DFT results

[DFT (r2SCAN)] Ta (No. 194): ΔE_hull = 96 meV per atom, cohesive energy = 7.87 eV atom⁻¹, Fermi-level density of states = 0.45 per eV per atom, bare electronic specific heat coefficient γ = 1.05 mJ/(mol K²), ρ_calc = 16.19 g/cm^3, formation energy E_f calculated with spin–orbit coupling (SOC) = 0.085 eV atom⁻¹; vs measured: Ta (Im-3m): cohesive energy = 186.8 kcal/mol (298 K), Sommerfeld coefficient = 5.9 mJ/(mol K²) (normal state, low-temperature heat capacity); Ta (bcc, Im-3m): density = 16.69 g/cm³ (293 K)
[DFT (r2SCAN)] CoNi₃Ge₄ (No. 6): ΔE_hull = 0.0 meV per atom, cohesive energy = 4.50 eV atom⁻¹, Fermi-level density of states = 0.31 per eV per atom, bare electronic specific heat coefficient γ = 5.76 mJ/(mol K²), ρ_calc = 8.29 g/cm^3
[DFT (r2SCAN)] Sr₅In₂Sn (No. 140): ΔE_hull = 37 meV per atom, cohesive energy = 2.68 eV atom⁻¹, Fermi-level density of states = 0.65 per eV per atom, bare electronic specific heat coefficient γ = 12.24 mJ/(mol K²), ρ_calc = 4.21 g/cm^3, formation energy E_f calculated with spin–orbit coupling (SOC) = -0.552 eV atom⁻¹
[DFT (r2SCAN)] Pd4BiSb (C2/m): ΔE_hull = 81 meV per atom, cohesive energy = 3.84 eV atom⁻¹, Fermi-level density of states = 0.39 per eV per atom, bare electronic specific heat coefficient γ = 5.46 mJ/(mol K²), ρ_calc = 11.67 g/cm^3, formation energy E_f calculated with spin–orbit coupling (SOC) = -0.267 eV atom⁻¹
[DFT (r2SCAN)] Na₈EuSn₆ (No. 11): ΔE_hull = 9 meV per atom, cohesive energy = 2.35 eV atom⁻¹, Fermi-level density of states = 0.17 per eV per atom, bare electronic specific heat coefficient γ = 6.1 mJ/(mol K²), ρ_calc = 3.70 g/cm^3, formation energy E_f calculated with spin–orbit coupling (SOC) = -0.329 eV atom⁻¹
[DFT (r2SCAN)] Y₅Rh₃ (No. 2): ΔE_hull = 20 meV per atom, cohesive energy = 5.33 eV atom⁻¹, Fermi-level density of states = 0.75 per eV per atom, bare electronic specific heat coefficient γ = 14.16 mJ/(mol K²), ρ_calc = 6.43 g/cm^3
[DFT (r2SCAN)] Zr₄C₃As (No. 194): ΔE_hull = 2 meV per atom, cohesive energy = 7.14 eV atom⁻¹, Fermi-level density of states = 0.23 per eV per atom, bare electronic specific heat coefficient γ = 4.40 mJ/(mol K²), ρ_calc = 6.70 g/cm^3
[DFT (r2SCAN)] Rh₃Te₂ (No. 11): ΔE_hull = 9 meV per atom, cohesive energy = 4.48 eV atom⁻¹, Fermi-level density of states = 0.39 per eV per atom, bare electronic specific heat coefficient γ = 4.55 mJ/(mol K²), ρ_calc = 9.33 g/cm^3, formation energy E_f calculated with spin–orbit coupling (SOC) = -0.294 eV atom⁻¹
[DFT (r2SCAN)] TiRh₄Pt₄ (No. 8): ΔE_hull = 39 meV per atom, cohesive energy = 5.85 eV atom⁻¹, Fermi-level density of states = 1.02 per eV per atom, bare electronic specific heat coefficient γ = 21.69 mJ/(mol K²), ρ_calc = 15.76 g/cm^3, formation energy E_f calculated with spin–orbit coupling (SOC) = -0.388 eV atom⁻¹
[DFT (r2SCAN)] La₃Ni₃Si (No. 12): ΔE_hull = 44 meV per atom, cohesive energy = 4.79 eV atom⁻¹, Fermi-level density of states = 0.79 per eV per atom, bare electronic specific heat coefficient γ = 13.02 mJ/(mol K²), ρ_calc = 6.70 g/cm^3
[DFT (r2SCAN)] Ca3Pd4Ge4 (I-43m): ΔE_hull = 105 meV per atom, cohesive energy = 4.17 eV atom⁻¹, Fermi-level density of states = 0.47 per eV per atom, bare electronic specific heat coefficient γ = 12.1 mJ/(mol K²), ρ_calc = 6.10 g/cm^3
[DFT (r2SCAN)] Ca₂FeZnN (No. 123): ΔE_hull = 99 meV per atom, cohesive energy = 3.51 eV atom⁻¹, Fermi-level density of states = 0.42 per eV per atom, bare electronic specific heat coefficient γ = 4.95 mJ/(mol K²), ρ_calc = 3.87 g/cm^3
[DFT (r2SCAN)] MgCoIn5 (P4/mmm): ΔE_hull = 71 meV per atom, cohesive energy = 2.62 eV atom⁻¹, Fermi-level density of states = 0.39 per eV per atom, bare electronic specific heat coefficient γ = 6.44 mJ/(mol K²), ρ_calc = 7.13 g/cm^3
[DFT (r2SCAN)] γ1-Cr₅Al₈: ΔE_hull = 61 meV per atom, cohesive energy = 3.71 eV atom⁻¹, Fermi-level density of states = 0.34 per eV per atom, bare electronic specific heat coefficient γ = 10.3 mJ/(mol K²), ρ_calc = 4.15 g/cm^3; vs measured: Cr5Al8 (γ, R3m): density = 4.22 g/cm³ (quenched from 1215 C, measured density)
[DFT (r2SCAN)] La₂Pd₄Pt₃ (No. 69): ΔE_hull = 29 meV per atom, cohesive energy = 5.42 eV atom⁻¹, Fermi-level density of states = 0.43 per eV per atom, bare electronic specific heat coefficient γ = 9.18 mJ/(mol K²), ρ_calc = 12.57 g/cm^3, formation energy E_f calculated with spin–orbit coupling (SOC) = -0.814 eV atom⁻¹
[DFT (r2SCAN)] Mg₃PdGa₁₂ (No. 123): ΔE_hull = 113 meV per atom, cohesive energy = 2.77 eV atom⁻¹, Fermi-level density of states = 0.38 per eV per atom, bare electronic specific heat coefficient γ = 14.2 mJ/(mol K²), ρ_calc = 6.09 g/cm^3
[DFT (r2SCAN)] Ba₄Sn₂O (No. 11): ΔE_hull = 90 meV per atom, cohesive energy = 3.81 eV atom⁻¹, Fermi-level density of states = 0.13 per eV per atom, bare electronic specific heat coefficient γ = 2.10 mJ/(mol K²), ρ_calc = 4.83 g/cm^3, formation energy E_f calculated with spin–orbit coupling (SOC) = -1.314 eV atom⁻¹
[DFT (r2SCAN)] Na₄Pt₃ (No. 191): ΔE_hull = 18 meV per atom, cohesive energy = 3.31 eV atom⁻¹, Fermi-level density of states = 0.28 per eV per atom, bare electronic specific heat coefficient γ = 4.69 mJ/(mol K²), ρ_calc = 8.39 g/cm^3, formation energy E_f calculated with spin–orbit coupling (SOC) = -0.236 eV atom⁻¹
[DFT (r2SCAN)] Co6AlGe (P4/mmm): ΔE_hull = 27 meV per atom, cohesive energy = 4.61 eV atom⁻¹, Fermi-level density of states = 0.39 per eV per atom, bare electronic specific heat coefficient γ = 7.36 mJ/(mol K²), ρ_calc = 8.32 g/cm^3
[DFT (r2SCAN)] V₅Mo₄Al (No. 123): ΔE_hull = 33 meV per atom, cohesive energy = 5.11 eV atom⁻¹, Fermi-level density of states = 0.54 per eV per atom, bare electronic specific heat coefficient γ = 12.6 mJ/(mol K²), ρ_calc = 7.69 g/cm^3
[DFT (r2SCAN)] rocksalt DyS: ΔE_hull = 0.0 meV per atom, Fermi-level density of states = 0.42 per eV per atom, bare electronic specific heat coefficient γ = 1.98 mJ/(mol K²), ρ_calc = 7.75 g/cm^3
[DFT (r2SCAN)] Pd₈Cu₂Bi (No. 12): ΔE_hull = 22 meV per atom, cohesive energy = 4.03 eV atom⁻¹, Fermi-level density of states = 0.57 per eV per atom, bare electronic specific heat coefficient γ = 14.7 mJ/(mol K²), ρ_calc = 11.84 g/cm^3, formation energy E_f calculated with spin–orbit coupling (SOC) = -0.111 eV atom⁻¹
[DFT (r2SCAN)] Mn₃Fe (No. 123): ΔE_hull = 49 meV per atom, cohesive energy = 3.54 eV atom⁻¹, Fermi-level density of states = 0.44 per eV per atom, bare electronic specific heat coefficient γ = 4.12 mJ/(mol K²), ρ_calc = 7.00 g/cm^3
[DFT (r2SCAN)] marcasite-type CoTe₂: ΔE_hull = 0.0 meV per atom, cohesive energy = 3.26 eV atom⁻¹, Fermi-level density of states = 0.25 per eV per atom, bare electronic specific heat coefficient γ = 1.80 mJ/(mol K²), ρ_calc = 7.77 g/cm^3, formation energy E_f calculated with spin–orbit coupling (SOC) = -0.160 eV atom⁻¹; vs measured: cohesive energy = 3.1 eV per atom (marcasite, atomization enthalpy at 298 K, emf cell), Sommerfeld coefficient = 12.45 mJ/(mol K²) (below 7 K, from the heat capacity, on a single crystal), density = 8 g/cm³ (marcasite, from X-ray cell), formation enthalpy = -19.5 kcal/mol (measured at 603-723 K, corrected to 298 K with estimated heat capacity change, emf cell)